Calculated properties

PBEsol gives AlB₂N₃ (space group Imm2) a V/N of 7 Å^3/atom. r²SCAN+rVV10 predicts that amorphous Ge15Te50Se35 (remark: a learned potential made the glass) has an average Ge Born effective charge Z* of 2.52 e, an average Se Born effective charge Z* of -1.32 e and an average Te Born effective charge Z* of 0.17 e. r²SCAN+rVV10 shifted to the HSE06 gap gives C₁₀H₇Br₃N₂O (space group P1̄) a RI (long-wavelength limit) of 1.96, an optical permittivity ε_opt of 3.82, a n(589 nm) of 2.07, a Δn (long-wavelength limit) of 0.466, a birefringence at 589 nm of 0.597 and a V-number of 9.3. r²SCAN+U gives VO₂(A) (space group P4/ncc) (at T = 300 K) a lattice contribution to the thermal conductivity of 8.4 W m-1 K-1, a phonon thermal conductivity of the isotopically pure crystal of 8.5 W m-1 K-1, a κL at 100 nm grain size of 5.1 W m-1 K-1, a thermal diffusivity of the lattice of 3.2 mm²/s, a ρc_v of 2.65 MJ/(m³ K) and a Cv-weighted anharmonic phonon linewidth as % of frequency of 1.4. In experiments on VO2 (P21/c), the thermal conductivity is 3.5 W/(m K) (polycrystal, 99% dense, 295 K, laser flash). r²SCAN+U+rVV10 gives TlMnFeCl₆ (thallium manganese iron chloride) (space group P312) an electron effective mass m* of 46.00 m_e. r²SCAN gives YZr₂Si₂ (yttrium zirconium silicide) (space group P4/mbm) a ΔHf of -0.8 eV per atom. r²SCAN gives Y₅Rh₂In₄ intermetallic (space group Pbam) a density of states at the Fermi energy of 0.52 per eV per atom. r²SCAN+rVV10 gives Na₄LiCe₃Se₈ (sodium lithium cerium selenide) (space group R3̄m) a transport spin polarization Pt of 100 %. MACE-MPA-0 (machine-learned potential) predicts that Ti₃MoW₂Ge₂Si (space group Amm2) has a shear modulus (VRH average) of 90.07 GPa, a VRH Young's modulus of 234.5 GPa, a highest zone-center phonon frequency of the computed cell of 484.6 cm⁻¹, a mixing energy relative to Ti₃Mo₃Ge₂Si and Ti₃W₃Ge₂Si in the P6̄2m structure of -1.954 meV per atom, a Poisson's ratio (Hill) of 0.302 and a vL (polycrystal) of 5.851 km/s. PBEsol gives SiSn (space group F-43m) (+1.5% biaxial strain in the (111) plane, other dimensions held) (remark: doubtful: the gap is so narrow that the bands may be inverted) an electron effective mass m* of 0.12 m_e. r²SCAN gives Ca3Pd2Ga2 (space group Pbcm) a mean net atomic charge of Ca from Bader analysis of 1.35 e, a mean net atomic charge of Pd from Bader analysis of -1.31 e and a mean net atomic charge of Ga from Bader analysis of -0.71 e. r²SCAN predicts that NaTa2Si2O8(PO4) (space group Cc) has a computed band-gap energy of 4.5 eV. r²SCAN+rVV10 predicts that Na₂MgSiS₄(011) surface (space group Pc) (remark: perhaps lowered by a distortion) has a γ_surf of 0.5 J/m^2. rev-vdW-DF2 predicts that Sc₃RuAg₂ intermetallic (space group P4/mmm) (+1% [001] uniaxial strain) has a V/N of 19 Å^3/atom. PBEsol gives Pd₇Al intermetallic (space group Fm3̄m) (lattice fixed to that of Ag₇Al) a DOS near EF (about ±0.2 eV) of 1.546 states/eV per atom. r²SCAN+rVV10 gives C₂₆H₂₈Cl₂N₄O₂RuS₂ (space group C2) an E(VB) − E(VB−1) of 0.03 eV. r²SCAN predicts that PtAu2Ga6 (space group Immm) has a density of states at the Fermi energy of 0.38 per eV per atom. r²SCAN+rVV10 predicts that C6H6N2OS2 (space group P21) has an EFG tensor eigenvalue Vzz for O of 9.57 ×10²¹ V/m², an asymmetry parameter η of the O EFG tensor of 0.98, an absolute value of the nuclear quadrupole coupling constant of oxygen of 5.92 MHz and a position of the highest-frequency peak in the oxygen NQR spectrum of 1.57 MHz. r²SCAN+rVV10 predicts that CsH (cesium hydride) (space group Pm3̄m) has an average Bader volume of Cs of 35.2 Å³ and an average Bader volume of H of 18.1 Å³. r²SCAN+rVV10 with HSE06 band edges predicts that a SnO₂(100) (P4₂/mnm)/BaTiO₃(110) (P4mm) stack has a VBO (film relative to the substrate) of -0.59 eV and a CBO (film relative to the substrate) of -1.03 eV. r²SCAN predicts that CuAl₅Te₈ (copper aluminum telluride) (space group C2) has a Kurtz–Perry effective second-harmonic generation coefficient dKP of 31.6 pm/V, a maximum second-order NLO coefficient d for co-polarized fundamental and SH waves of 46.1 pm/V and a Miller δ of 0.104 pm/V. r²SCAN gives Pd₅PbSb (palladium lead antimonide) (space group P4/mmm) a ρλ product along the least favorable axis of 17.1 ×10⁻¹⁶ Ω m². r²SCAN+rVV10 predicts that amorphous Al64Na26Si10 oxide (remark: a learned potential made the glass; this method failed its lab check; its conductivities tend to be low) has an Allen-Feldman thermal conductivity at 600 K of 1.30 W m-1 K-1. LDA gives C₁₄H₁₂F₁₂I₂N₂ (space group P1̄) (P = 6 GPa) a V/N of 9 Å^3/atom. As measured, C14H12F12I2N2 (P-1) at ambient pressure has a volume of 12.08 Å³/atom (90 K, diffraction). r²SCAN+rVV10 gives 12R-PbI₂ (space group R3̄m) a Pb 6s PDOS per atom integrated over occupied states of 2.0, an occupied Pb 6s band center relative to the valence band maximum of -6.92 eV, a Pb 6p PDOS per atom integrated over occupied states of 1.6, an I 5p PDOS per atom integrated over occupied states of 5.3 and an occupied I 5p band center relative to the valence band maximum of -1.56 eV. HSE06 predicts that KBa₃RuO₆ (potassium barium ruthenium oxide) (space group R3̄c) has a computed band-gap energy of 2.9 eV. r²SCAN+rVV10 with HSE06 band edges predicts that P-3m1 Rb2PtC2(10-10) on P-4m2 CdZnTe2(100) [zincblende (110)] has a VBO (film relative to the substrate) of 1.64 eV and a CBO (film relative to the substrate) of 1.60 eV. PBEsol gives B₇N₄P₃ (space group I4̄m2) (+3% [100] uniaxial strain) a computed smallest direct gap of 0.290 eV. r²SCAN predicts that Er2O2(CN2) (space group P-3m1) has an electron Fröhlich parameter αe of 2.14, a polaron binding energy for electrons of 140 meV, an electron-polaron mass m_pol of 1.1 m_e and a ⟨ħω_LO⟩ of 63 meV. r²SCAN+rVV10 gives Si₁₂.₆Al₁₂.₂Ti₇.₇P₂.₄O₆₅ glass (remark: a learned potential made the glass; this method failed its lab check; its conductivities tend to be low) an Allen-Feldman thermal conductivity at 100 K of 0.457 W m-1 K-1, an Allen-Feldman thermal conductivity at 150 K of 0.645 W m-1 K-1, an Allen-Feldman thermal conductivity at 200 K of 0.778 W m-1 K-1, an Allen-Feldman thermal conductivity at 250 K of 0.874 W m-1 K-1, an Allen-Feldman thermal conductivity at 400 K of 1.04 W m-1 K-1 and an Allen-Feldman thermal conductivity at 500 K of 1.10 W m-1 K-1. r²SCAN predicts that Co2MnN3 (space group Cc) has a bulk elastic modulus of 158 GPa. r²SCAN+rVV10 predicts that orthorhombic GeS₂ (at T = 300 K) has a 50% thermal conductivity accumulation frequency at 100 nm grain size of 45 cm⁻¹ and a 90% thermal conductivity accumulation frequency at 100 nm grain size of 202 cm⁻¹.